DFT results

## Pt2Pd2In (space group Immm, no. 71)
PBEsol+DMFT results
Sommerfeld parameter γ: 6.930 mJ/(mol K²)

## Ir3InB (space group Pm-3m, no. 221)
r2SCAN results
energy above hull (E_hull): 106 meV/atom
atomization energy per atom: 6.12 eV atom⁻¹
density of states at the Fermi level: 0.44 per eV per atom
Sommerfeld constant without mass enhancement: 5.15 mJ/(mol K²)
ρ: 16.44 g/cc
formation energy with SOC: -0.089 eV atom⁻¹

## Ta5GaAlSn (space group Fmmm, no. 69)
r2SCAN results
energy above hull (E_hull): 23 meV/atom
atomization energy per atom: 6.41 eV atom⁻¹
density of states at the Fermi level: 0.58 per eV per atom
Sommerfeld constant without mass enhancement: 10.88 mJ/(mol K²)
ρ: 13.32 g/cc
formation energy with SOC: -0.238 eV atom⁻¹

## Ta2PdGa3 (space group P6_3/mmc, no. 194)
r2SCAN results
energy above hull (E_hull): 42 meV/atom
atomization energy per atom: 5.15 eV atom⁻¹
density of states at the Fermi level: 0.32 per eV per atom
Sommerfeld constant without mass enhancement: 4.56 mJ/(mol K²)
ρ: 12.3 g/cc
formation energy with SOC: -0.391 eV atom⁻¹

## Hf3Ni2Si3 (space group Cmcm, no. 63)
r2SCAN results
isochoric heat capacity CV at T = 50 K: 43.2 J/(mol K)
isochoric heat capacity CV at T = 100 K: 101.6 J/(mol K)
isochoric heat capacity CV at T = 200 K: 157.6 J/(mol K)
isochoric heat capacity CV at T = 298 K: 177.6 J/(mol K)
isochoric heat capacity CV at T = 600 K: 193.6 J/(mol K)
isochoric heat capacity CV at T = 1000 K: 197.6 J/(mol K)

## GeO2 (space group Pna2_1, no. 33)
PET-OMAD-S (machine-learned potential) results
lowest zone-center optical phonon frequency (negative if imaginary): 85.17 cm^-1
mean coefficient of linear thermal expansion at T = 300 K: 2.967 10⁻⁶/K
overall Grueneisen parameter (T = 300 K): 0.096
constant-pressure heat capacity (Cp) at 300 K: 53.49 J/(mol K)
entropy (298.15 K): 60.72 J/(mol K)
experiment: GeO2 (amorphous): Grüneisen parameter = 0.2 (293 K); GeO2 (amorphous, glass): linear thermal expansion coefficient = 7.63 10⁻⁶/K (298 to 573 K); GeO2 (phase not stated): standard entropy = 39.7 J/(mol K) (298 K); GeO2 (trigonal, C8 type, P3121): heat capacity = 52.09 J/(mol K) (298 K)

## Ni4SnSe8 (space group F-43m, no. 216)
r2SCAN results
energy above hull (E_hull): 88 meV/atom
atomization energy per atom: 3.52 eV atom⁻¹
density of states at the Fermi level: 0.48 per eV per atom
Sommerfeld constant without mass enhancement: 14.7 mJ/(mol K²)
ρ: 5.88 g/cc
formation energy with SOC: -0.283 eV atom⁻¹

## BaAgP (space group P6_3/mmc, no. 194)
PBEsol results
lowest zone-center optical phonon frequency (negative if imaginary): 70.79 cm^-1
mean coefficient of linear thermal expansion at T = 300 K: 14.31 10⁻⁶/K
linear thermal expansion coefficient perpendicular to the c axis at 300 K: 12.55 10⁻⁶/K
CTE ∥ c at 300 K: 17.81 10⁻⁶/K
overall Grueneisen parameter (T = 300 K): 1.556
constant-pressure heat capacity (Cp) at 300 K: 73.17 J/(mol K)

## Fe2TiSi (space group Fm-3m, no. 225)
r²SCAN, harmonic, at constant volume results
constant-volume heat capacity at 298 K (r2SCAN, harmonic approximation): 83.6 J/(mol K)

## YRhAs (space group P-62m, no. 189)
r2SCAN results
energy above hull (E_hull): 47 meV/atom
atomization energy per atom: 5.37 eV atom⁻¹
density of states at the Fermi level: 0.65 per eV per atom
Sommerfeld constant without mass enhancement: 4.56 mJ/(mol K²)
ρ: 8.05 g/cc

## Zr2FeZn (space group P4/mmm, no. 123)
r2SCAN results
energy above hull (E_hull): 82 meV/atom
atomization energy per atom: 4.53 eV atom⁻¹
density of states at the Fermi level: 0.60 per eV per atom
Sommerfeld constant without mass enhancement: 5.68 mJ/(mol K²)
ρ: 7.14 g/cc

## Sr2Mg3O5 (space group C2/m)
PET-MAD, harmonic, on a structure that the potential relaxed and DFT didn't results
MLIP ratio of the top to the bottom of the first phonon gap (1 if gapless): 1
zero-point energy from a machine-learned potential: 60.9 meV/atom
harmonic lattice entropy at 298 K from ML force field phonons: 195 J/(mol K)

## La8P4Se3 (space group C2/m)
r²SCAN+rVV10 results
energy above hull (E_hull): 45 meV/atom
atomization energy per atom: 5.65 eV atom⁻¹
density of states at the Fermi level: 0.53 per eV per atom
Sommerfeld constant without mass enhancement: 18.8 mJ/(mol K²)
ρ: 5.55 g/cc

## CoNi2Sn3 (space group P-3m1)
PBEsol+DMFT results
Sommerfeld parameter γ: 7.740 mJ/(mol K²)

## Bi2Se3 (space group P2_1/m, no. 11)
PBEsol results
lowest zone-center optical phonon frequency (negative if imaginary): 30.88 cm^-1
mean coefficient of linear thermal expansion at T = 300 K: 13.61 10⁻⁶/K
overall Grueneisen parameter (T = 300 K): 0.752
constant-pressure heat capacity (Cp) at 300 K: 123.15 J/(mol K)
entropy (298.15 K): 238.20 J/(mol K)
experiment: Bi2Se3 (R-3m): linear thermal expansion coefficient = 13.67 10⁻⁶/K (at 270 K, by x-ray diffraction, on a powder), Grüneisen parameter = 1.4, heat capacity = 132.6 J/(mol K) (single crystal, 298.15 K, low-temperature calorimetry), standard entropy = 57.3 cal/(mol K) (298 K)

## Ca2AuAs2 (space group C2/m)
r2SCAN results
energy above hull (E_hull): 96 meV/atom
atomization energy per atom: 3.68 eV atom⁻¹
density of states at the Fermi level: 0.05 per eV per atom
Sommerfeld constant without mass enhancement: 0.55 mJ/(mol K²)
ρ: 5.99 g/cc
formation energy with SOC: -1.022 eV atom⁻¹

## AsS2 (space group P21)
r²SCAN+rVV10 results
phonon contribution to the entropy (T = 50 K): 11.7 J/(mol K)
phonon contribution to the entropy (T = 100 K): 31.8 J/(mol K)
phonon contribution to the entropy (T = 200 K): 66.6 J/(mol K)
phonon contribution to the entropy (T = 298 K): 92.1 J/(mol K)
phonon contribution to the entropy (T = 600 K): 141.3 J/(mol K)
phonon contribution to the entropy (T = 1000 K): 178.8 J/(mol K)

## Cu10Si3 (space group P6_3/m, no. 176)
r2SCAN results
energy above hull (E_hull): 81 meV/atom
atomization energy per atom: 4.07 eV atom⁻¹
density of states at the Fermi level: 0.20 per eV per atom
Sommerfeld constant without mass enhancement: 6.2 mJ/(mol K²)
ρ: 7.74 g/cc

## Ag5PdTe6 (space group C2/m)
r²SCAN+rVV10 results
energy above hull (E_hull): 50 meV/atom
atomization energy per atom: 3.03 eV atom⁻¹
density of states at the Fermi level: 0.49 per eV per atom
Sommerfeld constant without mass enhancement: 13.9 mJ/(mol K²)
ρ: 8.13 g/cc
formation energy with SOC: -0.086 eV atom⁻¹

## ScNiP (space group Pnma)
PBEsol+DMFT results
Sommerfeld parameter γ: 0.465 mJ/(mol K²)

## Y2Ni3PtIn2 (space group P3m1, no. 156)
r2SCAN results
energy above hull (E_hull): 115 meV/atom
atomization energy per atom: 4.65 eV atom⁻¹
density of states at the Fermi level: 0.67 per eV per atom
Sommerfeld constant without mass enhancement: 12.72 mJ/(mol K²)
ρ: 8.84 g/cc
formation energy with SOC: -0.564 eV atom⁻¹

## Y2FeO5 (space group Pnma, no. 62)
r²SCAN+U results
energy above hull (E_hull): 57 meV/atom
density of states at the Fermi level: 0.06 per eV per atom
Sommerfeld constant without mass enhancement: 1.20 mJ/(mol K²)
ρ: 4.93 g/cc

## rhombohedral CuScO2
r²SCAN, harmonic, at constant volume results
constant-volume heat capacity at 298 K (r2SCAN, harmonic approximation): 78.0 J/(mol K)

## CaMg2MnS4 (space group I4/mmm)
r2SCAN results
phonon contribution to the entropy (T = 50 K): 14.4 J/(mol K)
phonon contribution to the entropy (T = 100 K): 64.0 J/(mol K)
phonon contribution to the entropy (T = 200 K): 160.8 J/(mol K)
phonon contribution to the entropy (T = 298 K): 230.4 J/(mol K)
phonon contribution to the entropy (T = 600 K): 364.0 J/(mol K)
phonon contribution to the entropy (T = 1000 K): 464.8 J/(mol K)